DFT results

We ran r2SCAN+rVV10 on Rb<sub>2</sub>Mn<sub>3</sub>S<sub>4</sub> (space group Ibam, #72) and found that its electron mass (along a) is 2.4 m_e, its electron mass (along b) is 8.6 m_e and its electron mass (along c) is 18 m_e.

We ran r2SCAN+rVV10 on CaSbS<sub>2</sub>Br (space group C2/m, #12) and found that its volume is 27 Å³ per atom.

When p-type transport in BaMg<sub>2</sub>Se<sub>3</sub> (space group Immm, #71) is calculated with HSE06 + SOC, the Seebeck coefficient at 600 K (doping 1e+18 per cm³) is 506 μV/K, the Seebeck coefficient at 600 K (doping 1e+19 per cm³) is 312 μV/K, the Seebeck coefficient at 600 K (doping 1e+20 per cm³) is 150 μV/K and the Seebeck coefficient at 600 K (doping 1e+21 per cm³) is 120 μV/K.

When Cs4CuAgAs2 (space group C2/m, monoclinic) is calculated with DFT-HSE06, the bulk modulus is 17 GPa.

We ran r2SCAN+rVV10 on the TaN(10-11) [P-62m]/cubic CoSi<sub>2</sub>(110) interface and found that its work of separation is 3.11 J/m², its shortest distance across is 1.76 Å and its contact potential is -0.88 eV.

When C<sub>6</sub>H<sub>12</sub>Cl<sub>4</sub>Hg<sub>2</sub>N<sub>4</sub> (space group Fddd, #70) is calculated with DFT-HSE06, the calculated least direct gap is 3.77 eV, the calculated band gap with spin-orbit coupling is 3.73 eV and the calculated least direct gap with spin-orbit coupling is 3.76 eV.

When Tl4Ta2Se11 (space group P-1) is calculated with r2SCAN+rVV10, the nearest neighbours (Se–Se) is 2.37 Å, the nearest neighbours (Ta–Se) is 2.43 Å and the nearest neighbours (Tl–Se) is 3.04 Å.

When the ZrTi<sub>2</sub>C<sub>3</sub>(110) surface (space group I4/mmm, #139) (8.9 Å thick film) is calculated with HISS, the density of states within about 0.2 eV of the Fermi level is 0.103 states/eV per atom.

We ran DFT-r2SCAN on LiPaZrS<sub>4</sub> (space group Imma, #74) and found that its magnetisation is 0.13 T and its spin polarisation at Fermi level is 62 %.

We ran r2SCAN+rVV10 with HSE06 band edges on a W<sub>0.25</sub>Mo<sub>0.75</sub>Se<sub>2</sub>/ZrSSe heterobilayer (remark: this method failed a lab check: barrier for holes) and found that its hole barrier from the lower sheet into the upper is -0.737 eV.

We ran DFT-r2SCAN on Tl2Zr(AsO4)2 (space group P-3) and found that its bulk over shear modulus is 3.92, its longitudinal sound speed is 3.14 km/s, its transverse sound speed is 1.37 km/s, its mean sound speed is 1.55 km/s, its Debye temperature is 176 K and its minimum lattice thermal conductivity is 0.48 W/(m K).

When Li<sub>2</sub>AgIBr<sub>2</sub> (space group Cmc2<sub>1</sub>, #36) is calculated with DFT-HSE06, the calculated least direct gap is 4.26 eV, the calculated band gap with spin-orbit coupling is 4.06 eV and the calculated least direct gap with spin-orbit coupling is 4.06 eV.

We ran DFT-HSE06 on C13H13F3N2O2 (space group P-1) and found that its calculated band gap is 4.1 eV.

In the lab, SiO2 (P213) shows a volume of 15.29 Å³/atom (diffraction). We ran r2SCAN0 on SiO<sub>2</sub> (space group P2<sub>1</sub>3, #198) and found that its volume is 15 Å³ per atom.

When MgRhPdCu (space group F-43m, #216) is calculated with DFT-r2SCAN, the plasma frequency is 4.93 eV, the rms Fermi velocity is 4.00 ×10⁵ m/s and the resistivity times mean free path is 8.80 ×10⁻¹⁶ Ω m².

We ran DFT-HSE06 on NiV<sub>2</sub>F<sub>12</sub> (space group P-1, #2) and found that its calculated band gap is 3.3 eV.

When an In-on-Pt antisite defect (In<sub>Pt</sub>) in PtIn<sub>6</sub>Ge<sub>2</sub>O<sub>9</sub> (space group Fm-3m, #225) is calculated with r2SCAN with HSE06 band edges, the zero phonon line (hole capture at charge -1) is 1.99 eV, the relaxation energy (hole capture at charge -1) is 0.35 eV, the mean phonon energy (hole capture at charge -1) is 52 meV, the lower bound on the Huang Rhys factor (hole capture at charge -1) is 6.6, the classical barrier to nonradiative capture (hole capture at charge -1) is 1.95 eV and the emission peak if radiative (hole capture at charge -1) is 1.65 eV.

When NbRhTe<sub>5</sub> (space group Cmcm, #63) is calculated with r2SCAN+rVV10, the volume is 27 Å³ per atom.

We ran DFT (LDA) on Te substituting for Cl in La2CN3Cl (space group Cmmm) (1 in 4) and found that its calculated gap between filled and empty levels is 0.000 eV.

When Zr<sub>2</sub>MnCoSi<sub>2</sub> (space group P2<sub>1</sub>/m, #11) is calculated with DFT-r2SCAN, the density is 6.30 g/cm³, the energy above competing phases is 10 meV/atom, the cohesive energy is 5.56 eV/atom and the states at Fermi level is 0.47 per eV per atom.

When the monoclinic GaTe(20-1)/trigonal CaCd<sub>2</sub>Sb<sub>2</sub>(0001) heterojunction is calculated with r2SCAN+rVV10 with HSE06 band edges, the valence offset (film less substrate) is -1.41 eV and the conduction offset (film less substrate) is -0.34 eV.

We ran r2SCAN shifted to the HSE06 gap on CaMgB<sub>14</sub> (space group Imma, #74) and found that its refractive index at 589 nm (along a) is 3.08, its refractive index at 589 nm (along b) is 3.26 and its refractive index at 589 nm (along c) is 3.08.

We ran DFT-r2SCAN on Y<sub>3</sub>Ni<sub>4</sub>Ga<sub>4</sub> (space group I-43m, #217) and found that its electrons per atom (filled shells, Y 4d) is 2.1, its band centre from the Fermi level (filled shells, Y 4d) is -2.38 eV, its electrons per atom (filled shells, Ni 3d) is 8.8, its band centre from the Fermi level (filled shells, Ni 3d) is -2.12 eV, its electrons per atom (filled shells, Ga 4s) is 1.2 and its band centre from the Fermi level (filled shells, Ga 4s) is -6.78 eV.

We ran DFT-r2SCAN on La<sub>2</sub>Ir<sub>4</sub>SnAs<sub>3</sub> (space group P-4m2, #115) and found that its wavelength (dip in reflectance) is 550 nm and its reflectance (dip in reflectance) is 42 %.

We ran DFT-r2SCAN on the Fe<sub>3</sub>Sn(221) surface (space group Pm-3m, #221) and found that its surface energy is 1.5 J/m².

When Sr<sub>3</sub>Al<sub>2</sub>P<sub>4</sub> (space group C2/c, #15) is calculated with DFT-r2SCAN, the nearest neighbours (Al–P) is 2.38 Å and the nearest neighbours (Sr–P) is 3.01 Å.

We ran DFT-r2SCAN on La2ScSi2 (space group P4/mbm) and found that its log moment slope with log volume is 5.37 and its hydrostatic bulk modulus is 70.3 GPa.

When the K<sub>3</sub>Zr(SO<sub>4</sub>)F<sub>5</sub>·H<sub>2</sub>O(011) surface (space group P2<sub>1</sub>/c, #14) (top layer H, then K<sub>2</sub>F<sub>2</sub> (out of K<sub>2</sub>O<sub>2</sub>F<sub>3</sub>), F (out of FH), O, half a plane of Zr<sub>2</sub>H<sub>2</sub>, F, K, H (out of FH), O<sub>2</sub>F (out of K<sub>2</sub>O<sub>2</sub>F<sub>3</sub>), FH and O, from the bulk band edges) is calculated with DFT-r2SCAN, the surface electron affinity is 0.2 eV.

We ran DFT-r2SCAN on ZrTiN (space group C2/m, #12) and found that its net moment is 0.1 μB per atom.

We ran DFT-r2SCAN on Mn<sub>11</sub>Ge<sub>8</sub> (space group Pnma, #62) and found that its shear modulus is 63 GPa and its Young's modulus is 149 GPa.

We ran DFT-r2SCAN on WNi<sub>4</sub>Pt<sub>3</sub> (space group C2/m, #12) and found that its log moment slope with log volume is 6.45 and its hydrostatic bulk modulus is 252 GPa.

When LiMnVO<sub>4</sub> (space group Cmcm, #63) is calculated with r2SCAN+U, the nearest neighbours (V–O) is 1.69 Å, the nearest neighbours (Li–O) is 1.94 Å and the nearest neighbours (Mn–O) is 2.13 Å.